Simulation summary

MnO2 (Pbca) by r2SCAN+U, quasi-harmonic to first order, at constant pressure, with the electrons' part, if any => C_P (r²SCAN+U, T = 300 K) 52.5 J/(mol K) [experiment: MnO2 (β, P42/mnm): heat capacity 54 J/(mol K) (298 K)]
MnU2O6 (P42/mnm) by r2SCAN+U, quasi-harmonic to first order, at constant pressure => C_P (r²SCAN+U, T = 300 K) 187.2 J/(mol K)
LiCoO2 (Fd-3m, No. 227) by r2SCAN+U, quasi-harmonic to first order, at constant pressure, with the electrons' part, if any => C_P (r²SCAN+U, T = 300 K) 70.8 J/(mol K) [experiment: LiCoO2 (R-3m): heat capacity 71.56 J/(mol K) (298.15 K, adiabatic calorimetry)]
Fe(OH)3 (Cc, No. 9) by r2SCAN+U+rVV10, quasi-harmonic to first order, at constant pressure => C_P (r²SCAN+U, T = 300 K) 95.9 J/(mol K) [experiment: Fe2O3(H2O)3 (phase not stated): heat capacity 47.8 cal/(mol K) (single crystal, 286 to 373 K, constant value given for the temperature range)]